We ran r2SCAN+rVV10 on Al2S2Se2Sr in Cccm and found that its elastic constant (C11) is 117 GPa, its elastic constant (C12) is 20.1 GPa, its elastic constant (C13) is 23.8 GPa, its elastic constant (C22) is 64.0 GPa, its elastic constant (C23) is 19.9 GPa and its elastic constant (C33) is 62.6 GPa.
We ran r2SCAN+rVV10 on an Al(111)/C54-structured TiSi2(001) stack and found that its work of separation is 2.64 J/m², its work of adhesion (at most twice the metal's surface energy) is 2.06 J/m², its contact angle is 0 degrees and its spacing is 2.18 Å.
When C incorporated on the P sublattice in Al3CuP2Se2 in P-4m2 is calculated with DD-RSH-CAM, the transition level above valence band (0/-1) is 0.18 eV and the transition level below conduction band (0/-1) is 2.22 eV.
We ran rVV10 on CoIrPt8 in P4/m and found that its density of states within about 0.4 eV of the Fermi level is 1.419 states/eV per atom, its spin polarisation near the Fermi level is -13.86 %, its largest spin moment on one atom is 2.071 μB and its energy of mixing from CoPt4 and IrPt4 in the I4/m structure is -5.911 meV/atom.
When Au2Zn3 in Cmcm is calculated with r2SCAN, the mean Bader basin volume (Au) is 20.2 Å³ and the mean Bader basin volume (Zn) is 12.1 Å³.
We ran r2SCAN+rVV10 with HSE06 band edges on a film of P42/mnm MgTa2O6(100) on P42/ncm AuI(001) and found that its valence offset (film less substrate) is -3.59 eV and its conduction offset (film less substrate) is -1.25 eV.
When Ac2LiO6Tc in P21/c is calculated with r2SCAN, the Curie Weiss temperature is 28 K.
When Bi2La4O9 in P1 is calculated with r2SCAN (remark: signs depend on the cell's orientation), the ions' part of the Pockels coefficient (r11) is -4.69 pm/V, the ions' part of the Pockels coefficient (r22) is -2.59 pm/V, the ions' part of the Pockels coefficient (r52) is 1.96 pm/V, the ions' part of the Pockels coefficient (r41) is 1.70 pm/V, the ions' part of the Pockels coefficient (r21) is -2.33 pm/V and the ions' part of the Pockels coefficient (r61) is -2.08 pm/V.
When AlCdF6Rb in Imma is calculated with r2SCAN shifted to the HSE06 gap, the onset of direct absorption at 1 per μm is 7.74 eV, the calculated onset above band gap is 0.99 eV, the onset of direct absorption at 10 per μm is 8.11 eV, the direct absorption at 589 nm is 0.00 per μm and the efficiency of an ideal solar cell 0.5 μm thick by direct absorption is 0.0 %.
When Ge2K3O8U in P-3m1 is calculated with r2SCAN+U, the volume is 16.1 Å³/atom.
When Ru3Ta2Y in P4/mmm is calculated with r2SCAN, the states at the Fermi level is 0.30 per eV per atom.
We ran r2SCAN on CdSe in P42/mnm and found that its lowest optical phonon at the zone centre (negative if imaginary) is 11.33 cm⁻¹, its mean lattice thermal conductivity at 300 K is 2.744 W/(m K), its lattice thermal conductivity along the c axis at 300 K is 3.229 W/(m K) and its mean lattice thermal conductivity at 300 K with a single isotope of each element is 2.774 W/(m K). As measured, CdSe (P63mc) has a thermal conductivity of 9 W/(m K) (295 K). As measured, CdSe (hexagonal, P63mc) has a thermal conductivity of 6.9 W/(m K) (single crystal, along c, undoped).
When HgRb6S4 in P63mc is calculated with HSE06, the calculated band gap is 2.55 eV.
When Mg3Hf2NbN6 in C2/m is calculated with r2SCAN, the states at the Fermi level is 0.16 per eV per atom.
We ran r2SCAN on B4CaFe in Cmmm and found that its shear modulus is 182 GPa, its Young's modulus is 408 GPa, its Poisson ratio is 0.12, its density is 4.09 g/cm³, its hydrostatic bulk modulus is 179 GPa and its universal anisotropy index is 0.08.
We ran HSE06 on BaSrH2Cl2 in P4mm and found that its calculated least direct gap is 4.89 eV and its calculated band gap with spin-orbit coupling is 4.86 eV.
We ran r2SCAN on Bi2ClDyO4 in P4/mmm and found that its mean on site force constant (Dy) is 194 N/m, its mean on site force constant (Bi) is 223 N/m, its mean on site force constant (O) is 162 N/m and its mean on site force constant (Cl) is 31 N/m.
When As3SeTi2 in P4mm is calculated with r2SCAN, the volume is 17.4 Å³/atom.
We ran r2SCAN on Co-B-Si-Ti metallic glass (14 at.% B, 7 at.% Si and 5 at.% Ti, balance Co) (remark: a learned potential made the glass; this method failed its lab check) and found that its vibrational thermal conductivity at 300 K is 0.89 W/(m K).
When barium zinc oxide in P3121 is calculated with r2SCAN, the highest phonon frequency is 633 cm-1, the highest longitudinal phonon frequency at gamma is 629 cm-1, the mean phonon frequency is 245 cm-1, the Debye temperature of the mean phonon frequency is 470 K, the widest phonon gap is 124 cm-1 and the zero point energy is 45.6 meV/atom.
When Cs2CuS4V in Fddd is calculated with r2SCAN+rVV10, the energy of formation is -1.25 eV/atom.
When Ca4P2Te in I-42d is calculated with r2SCAN+rVV10, the mean electron mass is 1.50 m_e.
We ran GAM on Hf3O8Si in I-42m and found that its calculated band gap is 4.65 eV.
We ran r2SCAN on CuMnPtZn in F-43m and found that its mean Bader charge (Mn) is 0.83 e, its mean Bader charge (Pt) is -1.13 e, its mean Bader charge (Cu) is 0.01 e and its mean Bader charge (Zn) is 0.30 e.